[r2SCAN] stannite SnFeCu₂S₄: root-mean-square displacement of Cu along one axis at 298 K = 0.124 Å, root-mean-square displacement of Fe along one axis at 298 K = 0.101 Å, root-mean-square displacement of Sn along one axis at 298 K = 0.095 Å, root-mean-square displacement of S along one axis at 298 K = 0.097 Å
[r2SCAN] LaPdSbO6 (P-31c), (0001) surface, ending in half a plane of La over 3 O: height of occupied surface states above the valence-band maximum (VBM) = 0.43 eV, half the trace of the surface stress tensor (tensile positive) = -1.6 N/m
[r²SCAN+rVV10] Cu₂TlRbCl₄ (I222): energy above hull (E_hull) = 39 meV/atom, energy of cohesion = 3.26 eV per atom, density = 4.38 g/cm³, formation enthalpy with spin-orbit coupling = -1.148 eV per atom
[r²SCAN+D3(BJ)] BiSbSeTe₂ (Cm): harmonic average of the effective mass of holes over crystal directions = 0.139 m₀
[r2SCAN] Ir₃HfY₂ (P4/mmm): DOS at EF with SOC = 0.42 per eV per atom, spin-orbit-corrected cohesive energy E_coh = 6.47 eV per atom
[r2SCAN] Pt₆Mg₅Sb (Immm): real relative permittivity (n² − k²) at 633 nm = -4.4, optical dielectric constant (imaginary part, 633 nm) = 15
[r2SCAN] MgNb2O6 (Pbcn): density = 4.98 g/cm³, E_compound − E_competing phases = -57 meV/atom, energy of cohesion = 6.51 eV per atom [experimental value: density 5.04 g/cm³ (columbite)]
[HSE06] MoTe₂ (P-6m2): optical permittivity ε_opt = 12.5, refractive index (RI) = 3.54, birefringence Δn = 1.801, normal-incidence reflectance below the band gap = 0.313, electronic polarizability = 16.1 Å³ per formula unit [experimental value: MoTe2 (2H, P63/mmc): electronic permittivity 20.3 (in the basal plane, infrared reflectivity), refractive index 4.9 (single crystal, in the basal plane, 77 K, long-wavelength limit, n-type); MoTe2 (P63/mmc): size of the birefringence 1.54 (roughly, negative, for light of 1,550 nm, by spectroscopic ellipsometry, on exfoliated multilayer flakes)]
[r²SCAN+D3(BJ)-ATM] ZrCl₂I₂ (P2/c), point defect v_{I}×, 30-atom cell, from the pure elements (remark: doubtful: it includes the strain energy of another functional's geometry): E_form = 2.4 eV
[HSE06] Co₂Ta (Fd-3m): average DOS within approximately ±0.4 eV of the Fermi level = 0.800 states/eV per atom, spin polarization near the Fermi level = 12.20 %, maximum atom-resolved spin moment = 1.512 μB
[r2SCAN] Ni₉MoGe₂ (P4/mmm): volume-normalised absorption cross-section of a small spherical particle in water over 400–700 nm = 12 μm²/μm³, volume-normalised absorption cross-section of a small spherical particle in water over 700–1350 nm = 2.6 μm²/μm³
[r2SCAN] PuBa₂Cs₂O₆ (C2/m): shortest Pu–O distance = 2.09 Å, shortest Ba–O distance = 2.65 Å, shortest Cs–O distance = 3.01 Å
[r2SCAN] CuPt₂B (Cmcm): density of states at the Fermi level = 0.25 per eV per atom
[r²SCAN+rVV10] Fd-3m TiW(110) [bcc (110)] on Imma Ca3GeO(001): shortest film–substrate distance = 2.80 Å, interface dipole potential step ΔV = 2.31 eV
[r²SCAN+U] NiCO₃ (R-3c), at 300 K: median mean free path of heat carriers = 26 nm, median speed of heat-carrying phonons = 3.8 km s⁻¹, median phonon lifetime (heat-carrying modes) = 6.2 ps
[r2SCAN] GaNb₅Ge₂ (I4/mcm): imaginary part of the interband dielectric function at 3 eV = 17, imaginary part of the interband dielectric function at 5 eV = 11
[r²SCAN+rVV10] C14H11NO3 (P21): splitting of the top two valence bands = 0.00 eV
[PET-OMat-S (machine-learned potential)] AlCdPSe (R3m): lowest zone-centre optic mode frequency (negative when imaginary) = 63.23 1/cm, direction-averaged lattice contribution to the thermal conductivity at 300 K = 11.00 W/(m·K), κL perpendicular to c at 300 K = 11.76 W/(m·K), κL,c(300 K) = 9.482 W/(m·K), orientation-averaged phonon thermal conductivity at 300 K for isotopically pure material = 11.43 W/(m·K)
[r2SCAN] SnTi₄N₂Se (P-6m2): imaginary part of the interband dielectric function at 3 eV = 11, imaginary part of the interband dielectric function at 5 eV = 7.9
[r²SCAN+rVV10] GdGaO₃(001) covered by LaRh(001) (remark: this method failed a lab check: work of separation): work of separation (WoS) = 2.10 J/m2
[PET-OMat-S (machine-learned potential)] Ti₂FeS₄ (F-43m), +3% biaxial strain in the (111) plane: E_strained − E_unstrained = 12.71 meV/atom, half-trace of the in-plane stress tensor (compression negative) = 3.917 GPa
[r2SCAN] TiMg₁₄Y (Pm): density of states at the Fermi level = 0.38 per eV per atom
[r²SCAN with HSE06's shift] melt-quenched amorphous Ge₂₄As₃₁Te₈Se₃₇ (at.%) (remark: a learned potential made the glass): n (λ = 1550 nm) = 3.299
[r²SCAN+D4] Au₂Rb₅CsBr₄ (C2/m), -1% biaxial strain in the (001) plane: lowest zone-centre optic mode frequency (negative when imaginary) = 33.16 1/cm, relative permittivity εr (electronic contribution, averaged over directions) = 2.820, directionally averaged long-wavelength refractive index = 1.679
[r²SCAN+rVV10] W₃Se₅S₅ (P1): magnetic moment = 0.0 μB/atom
[r2SCAN] Sn₂ZrBa₃O₉ (P-3m1): heat of formation = -2.9 eV per atom
[MS-B86bl] VTa₂ (P4/mmm): average DOS within approximately ±0.4 eV of the Fermi level = 1.496 states/eV per atom
[r²SCAN+rVV10] Na₂RbAs (Pmmn): me* = 0.13 m₀
[r2SCAN] Sn₄Ag₄Ba₃ (Immm): imaginary part of the interband dielectric function at 0.5 eV = 40, imaginary part of the interband dielectric function at 0.75 eV = 21, imaginary part of the interband dielectric function at 1 eV = 19, imaginary part of the interband dielectric function at 1.25 eV = 17, imaginary part of the interband dielectric function at 1.5 eV = 14, imaginary part of the interband dielectric function at 2 eV = 10
[HSE06] quartz-type GeO₂, point defect Cr_{Ge}: E_ZPL (electron capture, initial charge +1) = 3.48 eV, Franck–Condon shift for electron capture at charge +1 = 1.04 eV, ⟨ħω⟩ (e⁻ capture, initial q = +1) = 109 meV, lower limit on the Huang–Rhys factor for electron capture by a center of charge +1 = 9.5, classical electron capture barrier ΔEb (initial charge +1) = 1.43 eV, emission peak energy for radiative electron capture in charge state +1 = 2.44 eV
[HSE06] Cu₂SrO₂ (I4₁/amd), +2.25% uniaxial strain along [110], other dimensions held: calculated direct gap Eg,dir = 3.235 eV, harmonic average of the effective mass of holes over crystal directions = 0.875 m₀, E_strained − E_unstrained = 1.744 meV/atom, uniaxial stress (+ tensile, − compressive) = 2.298 GPa [experimental value: Cu2SrO2 (I41/amd): band gap 3.2 eV (p-type)]
[r2SCAN] AuPt₂Ba (R-3m): real relative permittivity (n² − k²) at 633 nm = -2.2, optical dielectric constant (imaginary part, 633 nm) = 6.4